- BiO₅Ru (P1): r²SCAN+rVV10 average volume per atom 15.8 Å³ per atom
- CsKS (R-3m): DFT (PBEsol) average volume per atom 37.9 Å³ per atom
- C₁₄H₁₆O₂ (P2₁): r²SCAN+rVV10 average volume per atom 8.1 Å³ per atom
- Cu₃S₃TaTe (R3m), +2% axial strain in the [11̄00] direction: DFT (PBEsol) average volume per atom 21.5 Å³ per atom
- Zn2As2O7 (C2/m): DFT (r2SCAN) average volume per atom 11.9 Å³ per atom; vs measured: Zn2As2O7 (C2/c): volume = 12.13 Å³/atom (240 K, diffraction)
- Hg₂S₃Te₂Zn₃ (Cm): DFT (PBEsol) average volume per atom 24.9 Å³ per atom
- GeLa₂Ni₃ (P6̄m2): DFT (r2SCAN) average volume per atom 20.1 Å³ per atom
- Al₂C₄MoTi₅ (P3m1): DFT (PBEsol) average volume per atom 12.3 Å³ per atom
- Co₂Cu₁₃ (C2/m): DFT (PBEsol) average volume per atom 11.2 Å³ per atom
- Mn₂Pd₅Sn (Pbam): DFT (r2SCAN) average volume per atom 15.6 Å³ per atom
- Al₂As₄BGa (P3m1): DFT (PBEsol) average volume per atom 20.4 Å³ per atom
- Cu₃NPd (Pm3̄m): DFT (r2SCAN) average volume per atom 11.5 Å³ per atom
- GaNi₄SbZr₂ (P3̄m1): DFT (r2SCAN) average volume per atom 15.1 Å³ per atom
- ClZr (P3̄m1): r²SCAN+rVV10 average volume per atom 22.1 Å³ per atom; vs measured: ClZr (R-3m): volume = 22.37 Å³/atom (diffraction)
- YHf2Rh3 (P4/mmm): DFT-LDA average volume per atom 17.4 Å³ per atom
- Cs₂F₆Si (Fm3̄m), -1% biaxial strain parallel to (111): BLYP average volume per atom 20.6 Å³ per atom; vs measured: unstrained Cs2F6Si (Fm-3m): volume = 19.52 Å³/atom (diffraction)